{"formula": "Ca2Pb", "sg": "Pnma", "xc": "r2SCAN+rVV10", "rigidity modulus [GPa]": 18, "elastic modulus [GPa]": 46}
{"formula": "barium titanium sulfide", "sg": "P63mc, #186", "xc": "HSEsol", "calculated minimum vertical gap between the valence and conduction bands [eV]": 0.58, "mass density [g/cm3]": 4.18, "E_compound − E_competing phases [meV/atom]": 7, "measured": "BaTiS3 (hexagonal room-temperature phase, P63cm): band gap 0.3 eV (300 K, scanning tunnelling spectroscopy)"}
{"formula": "PbBi2S4", "sg": "R-3m, #166", "xc": "r2SCAN+rVV10", "total (electronic + ionic) dielectric constant": 65.3}
{"formula": "WMoCGe", "sg": "P3m1, #156", "xc": "MACE-MPA-0 (machine-learned potential)", "lowest optical-branch frequency at the BZ center (negative for an imaginary mode) [cm-1]": 86.29}
{"formula": "SrAcCrO4", "sg": "I4mm, #107", "xc": "r2SCAN+U", "mass density [g/cm3]": 7.37, "E_compound − E_competing phases [meV/atom]": -4}
{"formula": "silver selenide", "sg": "P63/m, #176", "xc": "r2SCAN meta-GGA", "ΔE_f [eV/atom]": -0.06, "measured": "Ag2Se (P212121): formation enthalpy -9 kcal/mol (298 K)"}
{"formula": "KMn2P2", "sg": "I4/mmm, #139", "xc": "r2SCAN+rVV10", "mass density [g/cm3]": 3.46, "cohesive energy [eV/atom]": 3.66, "density of states at the Fermi level [per eV per atom]": 0.31}
{"formula": "V2OTeI2", "sg": "Pmm2, #25", "xc": "rev-vdW-DF2", "DOS near E_F (about ±0.2 eV) [states/eV per atom]": 0.910}
{"formula": "NaCrH4", "sg": "P-421m, #113", "xc": "r2SCAN meta-GGA", "largest local moment [Bohr magnetons]": 2.08, "μ_0M_s [T]": 0.00, "energy of the lowest non-ferromagnetic order relative to the ferromagnetic state [meV per magnetic atom]": -115.2}
{"formula": "CaMg2Ag", "sg": "Cmcm, #63", "xc": "DFT (PBEsol)", "magnetic moment [μ_B/atom]": 0.00}
{"formula": "YBiTe", "sg": "P4/nmm", "xc": "r2SCAN meta-GGA", "photon-energy span of the hyperbolic band [eV]": 1.40, "chroma C*": 9, "lightness L*": 65, "color coordinate a*": 3, "color coordinate b*": -9, "minimum plasma energy over polarizations [eV]": 0.98}
{"formula": "SrSn2As2", "sg": "P63mc, #186", "xc": "r2SCAN+rVV10", "mass density [g/cm3]": 5.53, "cohesive energy [eV/atom]": 3.62}